Simulation summary

| Formula | Space group | Case | Theory | Result | experimental value |
|---|---|---|---|---|---|
| Ca4PdIn3 | P4/mmm | - | r2SCAN meta-GGA | energy above hull 46 meV/atom; cohesive energy 3.03 eV/atom; states at Fermi level 0.49 per eV per atom; unenhanced Sommerfeld coefficient 9.28 mJ/(mol K²); density 4.80 g/cm³ | - |
| M-LiTa3O8 | - | - | r2SCAN meta-GGA | vibrational entropy (50 K) 16 J/(mol K); vibrational entropy (100 K) 55 J/(mol K); vibrational entropy (200 K) 146 J/(mol K); vibrational entropy (298 K) 227 J/(mol K); vibrational entropy (600 K) 403 J/(mol K); vibrational entropy (1000 K) 548 J/(mol K) | - |
| UCI | #12 | - | r2SCAN+rVV10 | energy above hull 0.0 meV/atom; cohesive energy 5.80 eV/atom; states at Fermi level 0.29 per eV per atom; unenhanced Sommerfeld coefficient 2.04 mJ/(mol K²); density 8.58 g/cm³; formation energy with spin-orbit coupling -0.741 eV/atom | - |
| K2LiCu2Cl6 | #12 | - | r2SCAN+rVV10 | energy above hull 57 meV/atom; cohesive energy 3.30 eV/atom; states at Fermi level 0.44 per eV per atom; unenhanced Sommerfeld coefficient 11.4 mJ/(mol K²); density 2.66 g/cm³ | - |
| TlCuIO6 | #149 | - | r2SCAN meta-GGA | energy above hull 15 meV/atom; cohesive energy 3.20 eV/atom; states at Fermi level 0.17 per eV per atom; unenhanced Sommerfeld coefficient 3.51 mJ/(mol K²); density 7.37 g/cm³; formation energy with spin-orbit coupling -0.481 eV/atom | - |
| AgNiI4 | #5 | +1.5% shear, axes [010] and [100] | PBEsol+DMFT | electronic heat capacity coefficient γ 24.414 mJ/(mol K²) | - |
| InNb3S6 | #193 | - | r2SCAN meta-GGA | energy above hull 10 meV/atom; cohesive energy 5.13 eV/atom; states at Fermi level 0.36 per eV per atom; unenhanced Sommerfeld coefficient 8.4 mJ/(mol K²); density 4.87 g/cm³ | - |
| MgSn3 | #139 | - | r2SCAN meta-GGA | energy above hull 195 meV/atom; cohesive energy 2.78 eV/atom; states at Fermi level 0.49 per eV per atom; unenhanced Sommerfeld coefficient 4.60 mJ/(mol K²); density 6.19 g/cm³; formation energy with spin-orbit coupling 0.101 eV/atom | - |
| CoRuGaSi | F-43m | - | r2SCAN meta-GGA | energy above hull 105 meV/atom; cohesive energy 4.98 eV/atom; states at Fermi level 0.28 per eV per atom; unenhanced Sommerfeld coefficient 2.64 mJ/(mol K²); density 8.89 g/cm³ | - |
| YRh2Sn | I4/mmm | +4.5% shear strain between [110] and [001] | PBEsol+DMFT | electronic heat capacity coefficient γ 3.776 mJ/(mol K²) | - |
| HfMo2Mn9 | #8 | - | r2SCAN meta-GGA | energy above hull 170 meV/atom; cohesive energy 3.77 eV/atom; states at Fermi level 0.70 per eV per atom; unenhanced Sommerfeld coefficient 19.8 mJ/(mol K²); density 8.56 g/cm³; formation energy with spin-orbit coupling 0.121 eV/atom | - |
| Ru3GaGe2 | #123 | - | r2SCAN meta-GGA | energy above hull 8 meV/atom; cohesive energy 5.20 eV/atom; states at Fermi level 0.26 per eV per atom; unenhanced Sommerfeld coefficient 3.66 mJ/(mol K²); density 10.59 g/cm³ | - |
| MgNi2AuN | #123 | - | PBEsol+DMFT | electronic heat capacity coefficient γ 11.540 mJ/(mol K²) | - |
| Ir2GaAl | #123 | - | r2SCAN meta-GGA | lowest optical phonon at the zone centre (negative if imaginary) 91.67 cm⁻¹; mean linear thermal expansion coefficient at 300 K 8.936 10⁻⁶/K; mean Grüneisen parameter at 300 K 2.376; heat capacity at constant pressure at 300 K 94.80 J/(mol K); entropy at 298.15 K 126.52 J/(mol K) | - |
| Ti3C2 | #160 | - | PBEsol+DMFT | electronic heat capacity coefficient γ 6.765 mJ/(mol K²) | - |
| Ti3OsSe8 | #12 | - | r2SCAN+rVV10 | energy above hull 81 meV/atom; cohesive energy 4.72 eV/atom; states at Fermi level 0.49 per eV per atom; unenhanced Sommerfeld coefficient 13.9 mJ/(mol K²); density 6.24 g/cm³ | - |
| BeCo2Si | #123 | - | PBEsol+DMFT | electronic heat capacity coefficient γ 5.452 mJ/(mol K²) | - |
| Hf2Mo2C3 | C2/m | - | r2SCAN meta-GGA | energy above hull 43 meV/atom; cohesive energy 7.32 eV/atom; states at Fermi level 0.39 per eV per atom; unenhanced Sommerfeld coefficient 6.44 mJ/(mol K²); density 10.91 g/cm³; formation energy with spin-orbit coupling -0.634 eV/atom | - |
| TaMo2B2 (100) | #127 | 6.1 Å thick film | PBEsol+DMFT | electronic heat capacity coefficient γ 12.205 mJ/(mol K²) | - |
| Al8Si15As9 | #115 | - | r2SCAN, quasi-harmonic to first order, at constant pressure, with the electrons' part, if any | heat capacity at constant pressure at 300 K by r2SCAN 678 J/(mol K) | - |
| TiCo4Al3 | #139 | - | PBEsol+DMFT | electronic heat capacity coefficient γ 26.344 mJ/(mol K²) | - |
| IrBe5 | #216 | - | r2SCAN meta-GGA | energy above hull 0.0 meV/atom; cohesive energy 4.79 eV/atom; states at Fermi level 0.30 per eV per atom; unenhanced Sommerfeld coefficient 4.26 mJ/(mol K²); density 7.55 g/cm³; formation energy with spin-orbit coupling -0.429 eV/atom | - |
| Ca6Cu2Sn7 | #12 | - | r2SCAN meta-GGA | vibrational entropy (50 K) 81 J/(mol K); vibrational entropy (100 K) 236 J/(mol K); vibrational entropy (200 K) 459 J/(mol K); vibrational entropy (298 K) 600 J/(mol K); vibrational entropy (600 K) 858 J/(mol K); vibrational entropy (1000 K) 1047 J/(mol K) | - |
| BaZn4Sn3 | P4/mmm | - | r2SCAN meta-GGA | energy above hull 57 meV/atom; cohesive energy 2.46 eV/atom; states at Fermi level 0.30 per eV per atom; unenhanced Sommerfeld coefficient 5.68 mJ/(mol K²); density 6.51 g/cm³; formation energy with spin-orbit coupling -0.252 eV/atom | - |
| silicon (Si) | - | - | r2SCAN meta-GGA | volume at 300 K 20.29 Å³/atom; density at 300 K 2.30 g/cm³; static bulk modulus 97 GPa; bulk modulus at 0 K 95 GPa; bulk modulus at 300 K 95 GPa; heat capacity at constant pressure at 300 K 19.8 J/(mol K) | volume = 20.02 Å³/atom (298 K, diffraction), density = 2.328 g/cm³ (cubic, 300 K), bulk modulus = 99 GPa (diamond), heat capacity = 19.9 J/(mol K) (300 K, crystalline) |
| Pt2TeS6 | #162 | - | r2SCAN+rVV10 | energy above hull 97 meV/atom; cohesive energy 3.89 eV/atom; states at Fermi level 0.07 per eV per atom; unenhanced Sommerfeld coefficient 1.62 mJ/(mol K²); density 6.20 g/cm³; formation energy with spin-orbit coupling -0.197 eV/atom | - |
| Hf4RhZn | #123 | - | r2SCAN meta-GGA | energy above hull 0.0 meV/atom; cohesive energy 5.83 eV/atom; states at Fermi level 0.56 per eV per atom; unenhanced Sommerfeld coefficient 7.86 mJ/(mol K²); density 12.81 g/cm³; formation energy with spin-orbit coupling -0.439 eV/atom | - |
| Ir3Co5 | Pmm2 | - | PBEsol+DMFT | electronic heat capacity coefficient γ 75.424 mJ/(mol K²) | - |
| wurtz-stannite Cu2MgSiS4 | - | - | r2SCAN meta-GGA | isochoric heat capacity (50 K) 43.2 J/(mol K); isochoric heat capacity (100 K) 92.8 J/(mol K); isochoric heat capacity (200 K) 150.4 J/(mol K); isochoric heat capacity (298 K) 173.6 J/(mol K); isochoric heat capacity (600 K) 192.0 J/(mol K); isochoric heat capacity (1000 K) 196.8 J/(mol K) | - |
| La3YSb2 | Ibam | - | r2SCAN+rVV10 | energy above hull 30 meV/atom; cohesive energy 4.81 eV/atom; states at Fermi level 0.58 per eV per atom; unenhanced Sommerfeld coefficient 8.22 mJ/(mol K²); density 6.48 g/cm³; formation energy with spin-orbit coupling -1.039 eV/atom | - |
| Fe3Al4 | #139 | - | PBEsol+DMFT | electronic heat capacity coefficient γ 151.48 mJ/(mol K²) | - |
| MgZrRuIr | #216 | - | r2SCAN meta-GGA | energy above hull 23 meV/atom; cohesive energy 5.82 eV/atom; states at Fermi level 0.60 per eV per atom; unenhanced Sommerfeld coefficient 5.60 mJ/(mol K²); density 10.53 g/cm³; formation energy with spin-orbit coupling -0.603 eV/atom | - |